Computed values

Crystal & Space group & System & Functional & Remark & Result & experiment \\
\hline
CaMn$_{5}$Cl$_{12}$ & C2/m & - & DFT-HSE06 & - & maximum absolute local magnetic moment on Mn (atomic-sphere integration) 4.52 Bohr magnetons & - \\
MnAu5 & P-62m & at 6 GPa & DFT (LDA) & - & near-Fermi-level density of states (DOS, window half-width ≈ 0.2 eV) 0.448 states/eV per atom; spin polarization P close to the Fermi level -31.53 %; largest on-site spin moment 3.769 Bohr magnetons & - \\
Cu$_{2}$ZnSnSe$_{4}$ (CZTSe) & I-42m & - & PET-MAD, harmonic, on a structure that the potential relaxed and DFT didn't & without LO-TO splitting & highest optical phonon frequency at Γ 216 cm^-1 & Cu2ZnSnSe4 (I-4): highest zone-centre phonon 236 cm⁻¹ (powder, Raman) \\
CaY2Au4Al & R-3m & - & DFT-r2SCAN & - & real part of the dielectric function at 633 nm -6.3; ε$_{2}$ at 633 nm 17 & - \\
ZrNi4Ga2Al & R-3m & - & DFT-r2SCAN & - & interband contribution to ε$_{2}$ at 0.5 eV 112; interband contribution to ε$_{2}$ at 0.75 eV 42; interband contribution to ε$_{2}$ at 1 eV 29; interband contribution to ε$_{2}$ at 1.25 eV 17; interband contribution to ε$_{2}$ at 1.5 eV 13; interband contribution to ε$_{2}$ at 2 eV 15 & - \\
melt-quenched amorphous Zr-Bi-Ti-O (cation ratio Zr:Bi:Ti = 50:28:22) & - & - & r2SCAN+rVV10 & a learned potential made the glass & harmonic specific heat at 500 K 0.445 J g⁻¹ K⁻¹; harmonic specific heat at 600 K 0.459 J g⁻¹ K⁻¹ & - \\
MgCd$_{3}$O$_{4}$ & P-43m & antisite Mg on the Cd sublattice (MgCd) & r2SCAN with HSE06 band edges & - & E(+/0) - E$_{VBM}$ 0.07 eV; E$_{CBM}$ - E(+/0) 1.76 eV & - \\
Tl$_{3}$LaTb$_{2}$Te$_{6}$ & C2/m & - & r2SCAN+rVV10 & 4f levels left out & hull distance 3 meV/atom; density 7.21 g/cm³; energy of formation including the spin-orbit interaction -1.229 eV atom⁻¹ & - \\